First-principles data

r2SCAN + spin-orbit coupling gives cubic TaCrMnGa (F-43m) a Ta orbital magnetic moment (spin quantization axis along a) of -0.045 μB and a Cr orbital magnetic moment (spin quantization axis along a) of -0.045 μB.
PBEsol gives a Se dopant on a Te site (Se_Te) (site 3 of 3) in monoclinic Y8Sb3Te4 (C2/m) (1 in 8) a density of states N(E) averaged over approximately EF ± 0.4 eV of 0.462 states/eV per atom.
r²SCAN predicts that rhombohedral Ba2LaRuO6 (R-3) (-0.75% biaxial strain in the (0001) plane) (remark: not the ground state) has a highest spin moment of any atom of 1.816 μB, an E(ε) − E(0) of 1.008 meV/atom and a mean biaxial stress (tension positive) of -1.366 GPa. Measurements on unstrained Ba2LaRuO6 (P-1) find an ordered moment of 1.96 μB (powder, for Ru, neutron diffraction).
r2SCAN+rVV10 predicts that triclinic C11H8Br3O7Re (P-1) has an energy above the convex hull of 253 meV/atom, a cohesive energy Ec of 4.98 eV per atom, a density of 3.00 g cm⁻³ and a formation energy E_f calculated with spin–orbit coupling (SOC) of -0.448 eV per atom.
optB86b-vdW predicts that orthorhombic BaNi3O4 (Cmmm) (on the lattice of BaCu3O4) has a calculated energy gap of 0.00 eV.
r2SCAN shifted to the HSE06 gap gives orthorhombic LaZn3P3 (Pnma) a calculated absorption threshold measured from the band-gap energy of 0.50 eV, a direct absorption edge (α = 10 μm⁻¹) of 1.91 eV, an optical absorption coefficient for vertical transitions at a wavelength of 589 nm of 11 per μm and an ideal solar cell efficiency for a 0.5 μm thick absorber with direct absorption only of 12.6 %.
r²SCAN predicts that monoclinic RhAg2Au8 (C2/m) has an average interband contribution to Im(ε) in the 800–2500 nm range of 41.
r²SCAN predicts that monoclinic RbBi2(SeO3)F5 (P21/c) has an electric field gradient (EFG) Vzz at rubidium nuclei of -2.84 ×10²¹ V/m², a Rb quadrupolar asymmetry parameter ηQ of 0.48, an absolute value of the nuclear quadrupole coupling constant of rubidium of 9.18 MHz, a maximum rubidium nuclear quadrupole resonance (NQR) frequency of 4.76 MHz, an electric field gradient (EFG) Vzz at selenium nuclei of -36.1 ×10²¹ V/m² and a Se quadrupolar asymmetry parameter ηQ of 0.07.
r²SCAN gives Ba2SrNa (Cmmm) (on the lattice of Ba2SrCa) (remark: doubtful) a Fermi velocity averaged over the Fermi surface of 2.747 10⁵ m/s.
r²SCAN gives tetragonal Mo2O5 (I-4) a calculated energy gap of 0.00 eV.
PBEsol predicts that a Sb dopant on a Si site (Sb_Si) (site 2 of 2) in tetragonal LuSi2NbO8 (I-4) (1 in 8) (remark: doubtful) has a total magnetization of the cell of 0.092 μB and a highest spin moment of any atom of 0.008 μB.
r²SCAN predicts that tetragonal ZnAl (I41md) has a formation energy from the elements of 0.08 eV per atom.
HSE06 predicts that orthorhombic Ba2PbBi2 (Ibam) has a calculated energy gap of 0.24 eV.
r2SCAN+rVV10 predicts that rhombohedral PtTe (R-3m) has a shear modulus of 28.8 GPa, a Young's modulus of 75.6 GPa, a Poisson's ratio (μ) of 0.32, a density of 11.7 g cm⁻³, a bulk modulus of 60.9 GPa and a universal elastic anisotropy (AU) of 1.6.
HSE06 predicts that monoclinic Pb3MoO6 (C2/c) has an energy relative to competing phases of 35 meV/atom.
r2SCAN+rVV10 gives SiC2N4(110) [Pn-3m] on top of NaI(100) [Fm-3m] a shortest nearest-neighbor distance across the interface of 2.38 angstrom.